Calculated properties

With DFT-HSE06, we obtain for Hf<sub>2</sub>Zr<sub>2</sub>As in P-3m1, No. 164 a calculated electronic band gap of 0.00 eV.
Calculations on LiMg<sub>6</sub>ScO<sub>8</sub> in P4/mmm, No. 123 with DFT-HSE06 yield a calculated electronic band gap of 5.99 eV.
With DFT-r2SCAN, we obtain for CaSnO3 in I4/mcm a calculated electronic band gap of 3.11 eV. Measurements on CaSnO3 (Pnma) find a band gap of 4.4 eV (powder, diffuse reflectance).
Calculations on LiMn<sub>2</sub>GeO<sub>6</sub> in P1, No. 1 with DFT-HSE06 yield a calculated electronic band gap of 2.01 eV.